{"formula": "HfTiIr2Ni4Ge4", "sg": "I4mm, tetragonal", "xc": "r2SCAN+rVV10", "volume per atom [Å3/atom]": 13.8}
{"formula": "Ta2ZnC", "sg": "P63/mmc", "xc": "DFT-r2SCAN", "volume per atom [Å3/atom]": 14.2}
{"formula": "HfTi2Cr3Ge3", "sg": "Pnma, orthorhombic", "xc": "DFT-r2SCAN", "volume per atom [Å3/atom]": 15.7}
{"formula": "LiTaO2F2", "sg": "P21/c, monoclinic", "xc": "DFT-r2SCAN", "volume per atom [Å3/atom]": 11.3}
{"formula": "3R-NbS2", "sg": "R3m, rhombohedral", "xc": "r2SCAN+D3(BJ)", "volume per atom [Å3/atom]": 19.4}
{"formula": "C4H5N3O2", "sg": "P1", "case": "-1.5% uniaxial strain along [100]", "xc": "r2SCAN+D3(BJ)", "volume per atom [Å3/atom]": 9.3, "measured": "unstrained C4H5N3O2 (P1): volume = 9.69 Å³/atom (105 K, diffraction)"}
{"formula": "zinc-blende MgSe", "sg": "F-43m, cubic", "xc": "HSE06+D3", "volume per atom [Å3/atom]": 25.2}
{"formula": "BiPtS", "sg": "P213, cubic", "xc": "DFT-r2SCAN", "volume per atom [Å3/atom]": 21.4}